Computed values

When Ti9In3O2 in C2 is calculated with r2SCAN meta-GGA, the net magnetic moment is 0.00 μB per atom. We ran DFT-LDA on RuCuP in F-43m, cubic and found that its formation energy is -0.27 eV per atom. We ran r2SCAN meta-GGA on La3In2Ga in P-3m1 and found that its interband ε2 (3 eV) is 9.9 and its interband ε2 (5 eV) is 6.0. When FeTiTe in F-43m, cubic is calculated with r2SCAN meta-GGA, the bulk modulus is 157 GPa. When C2H10ClN2O2P in P21, monoclinic is calculated with r²SCAN+rVV10, the field gradient Vzz (P) is -2.01 ×10²¹ V/m², the field gradient's asymmetry (P) is 0.30, the field gradient Vzz (Cl) is 1.22 ×10²¹ V/m², the field gradient's asymmetry (Cl) is 0.90, the quadrupole coupling size (Cl) is 2.41 MHz and the highest NQR line (Cl) is 1.36 MHz. When RhPdPt in P3m1 is calculated with r2SCAN meta-GGA, the permittivity at 633 nm (ε1) is -25 and the permittivity at 633 nm (ε2) is 24. We ran PBEsol+D3(BJ) on C3H12GaN in R3m, rhombohedral and found that its volume is 8.7 Å³ per atom. In the lab, C3H12GaN (R3m) shows a volume of 9.78 Å³/atom (150 K, diffraction). We ran r2SCAN meta-GGA on Ca6Si5N2 in Pmmn, orthorhombic and found that its mean interband ε2 from 800 to 2500 nm is 5.4. When the (210) face of Li2PtGa in F-43m, cubic is calculated with r2SCAN meta-GGA, the surface energy is 1.09 J/m². We ran r²SCAN+rVV10 on BiIn2O3F3 in Pbcm, orthorhombic and found that its computed least direct gap is 2.53 eV. When AuGaCl5 in C2/c, monoclinic is calculated with r²SCAN+rVV10, the mean Bader charge (Au) is 0.70 e, the mean Bader charge (Ga) is 1.64 e and the mean Bader charge (Cl) is -0.47 e. We ran DD-RSH-CAM on the Cl(C) defect in tetraboron carbide (B4C) in Cm, monoclinic (on the 2a site, fractional coordinates 0.57, 0, 0.92) and found that its zero phonon line (hole capture at charge 0) is 2.32 eV, its relaxation energy (hole capture at charge 0) is 0.29 eV, its mean phonon energy (hole capture at charge 0) is 76 meV, its classical barrier to nonradiative capture (hole capture at charge 0) is 3.61 eV, its emission peak if radiative (hole capture at charge 0) is 2.04 eV and its emission width at 300 K (hole capture at charge 0) is 0.37 eV. When CaNb4Pd2 in Cmmm, orthorhombic is calculated with r2SCAN meta-GGA, the formation energy is -0.25 eV per atom. We ran HSE06+SOC on hole-type charge carriers in Y4C7 in P21/c, monoclinic and found that its highest power factor over relaxation time (300 K) is 4.8 ×10¹⁰ W/(m K² s), its highest power factor over relaxation time (600 K) is 14 ×10¹⁰ W/(m K² s) and its highest power factor over relaxation time (900 K) is 27 ×10¹⁰ W/(m K² s). We ran r²SCAN and HSE06 on gadolinium orthoniobate (GdNbO4) in P2/c, monoclinic and found that its highest polar longitudinal frequency is 849 cm-1. When hafnium tin carbide MAX phase is calculated with r2SCAN meta-GGA, the formation energy is -0.84 eV per atom. When Cd2SnGeP4 in I-4, tetragonal is calculated with r2SCAN meta-GGA, the net magnetic moment is 0.00 μB per atom. When amorphous Ge34Sb19Te47 is calculated with r²SCAN+rVV10 (remark: a learned potential made the glass; its conductivities tend to be high), the Cahill-Pohl minimum thermal conductivity at 300 K is 0.29 W/(m K), the Cahill-Pohl minimum thermal conductivity at high temperature is 0.29 W/(m K), the longitudinal speed of sound is 2.50 km/s and the transverse speed of sound is 1.38 km/s. We ran r2SCAN meta-GGA on SrCaGa2N2 in P4mm, tetragonal (temperature: 300 K) and found that its frequency below which heat is carried (50%) is 76 cm-1 and its frequency below which heat is carried (90%) is 329 cm-1. We ran HSE06+SOC on holes in CaAl2O4 in P63 and found that its highest power factor over relaxation time (300 K) is 5.5 ×10¹⁰ W/(m K² s). When EuSn2P2 in R-3m, rhombohedral is calculated with r²SCAN+rVV10, the electrons per atom (filled shells, Eu 5d) is 1.6, the electrons per atom (filled shells, Eu 4f) is 6.9, the band centre from the Fermi level (filled shells, Eu 4f) is -0.47 eV, the electrons per atom (filled shells, Sn 5s) is 1.6, the band centre from the Fermi level (filled shells, Sn 5s) is -7.17 eV and the electrons per atom (filled shells, Sn 5p) is 2.1. We ran r²SCAN+U on Fr2PuO2Br4 in P21/c, monoclinic and found that its energy above hull is 89 meV/atom and its density is 5.37 g/cm³. We ran r²SCAN with HSE06 band edges on the Nb(Th) defect in ekanite (Ca2ThSi8O20) and found that its zero phonon line (electron capture at charge +1) is 3.72 eV, its relaxation energy (electron capture at charge +1) is 0.87 eV, its mean phonon energy (electron capture at charge +1) is 106 meV, its lower bound on the Huang Rhys factor (electron capture at charge +1) is 8.1, its classical barrier to nonradiative capture (electron capture at charge +1) is 2.35 eV and its emission peak if radiative (electron capture at charge +1) is 2.86 eV. When GaAl2PSb2 in P3m1, trigonal ((0001) in-plane biaxial strain of +3.6%) is calculated with MS-B86bl, the computed band gap is 0.00 eV. When Sc2FeGa4Sn2 in I4/mmm, tetragonal ((001) in-plane biaxial strain of -0.75%) is calculated with r2SCAN meta-GGA (remark: doubtful), the density of states within about 0.2 eV of the Fermi level is 0.238 states/eV per atom. We ran r²SCAN+rVV10 on HgN2Br2 in C2/m and found that its hole mass (along a) is 0.74 m_e, its hole mass (along b) is 1.9 m_e and its hole mass (normal to the ab plane) is 42 m_e. We ran r²SCAN+SOC on Li3Ag2Ge3 in Pn-3m, cubic (remark: The undoped crystal's own electrons and holes change the coefficient by 10 μV/K or more up to 10²¹ per cm³ at 300 K, up to 10²¹ at 600 K and up to 10²¹ at 900 K, and the second set's often at heavier doping and lower temperature too. Those values, of which some even have their sign reversed, hang on the overlap, and on giving electrons and holes the same relaxation time. r2SCAN can close a real gap. HSE06 gives these bands no gap) and found that its undoped carriers of each sign (300 K) is 8.3e+20 per cm³, its undoped carriers of each sign (600 K) is 9.3e+20 per cm³ and its undoped carriers of each sign (900 K) is 1.1e+21 per cm³. We ran HSE06 hybrid DFT on B1 erbium monoarsenide and found that its undoped Seebeck coefficient (300 K) is -6 μV/K, its undoped Seebeck coefficient (600 K) is -10 μV/K and its undoped Seebeck coefficient (900 K) is -14 μV/K. When C15H7BBr4F2N2 in C2/c is calculated with r²SCAN+rVV10, the mean Bader basin volume (C) is 10.3 Å³, the mean Bader basin volume (H) is 6.4 Å³, the mean Bader basin volume (B) is 1.2 Å³, the mean Bader basin volume (N) is 12.4 Å³, the mean Bader basin volume (Br) is 36.1 Å³ and the mean Bader basin volume (F) is 15.0 Å³. When orthorhombic diruthenium trisilicide is calculated with vdW-DF2, the formation energy is -0.29 eV per atom. When Nb4Ru5Ir in P-1 is calculated with r2SCAN meta-GGA, the unscreened plasma energy of free electrons is 4.09 eV, the least unscreened plasma energy over polarisations is 3.52 eV, the sunlight absorbed by an opaque piece is 37 %, the daylight through a 10 nm film is 10 %, the width of hyperbolic range is 0.00 eV and the mean interband ε2 from 800 to 2500 nm is 48. We ran HSE06 hybrid DFT on the H(i) defect in RbPaS3 in Pm-3m, cubic and found that its transition level above valence band (+1/0) is 1.53 eV, its transition level below conduction band (+1/0) is 0.59 eV, its transition level above valence band (0/-1) is 1.82 eV and its transition level below conduction band (0/-1) is 0.30 eV.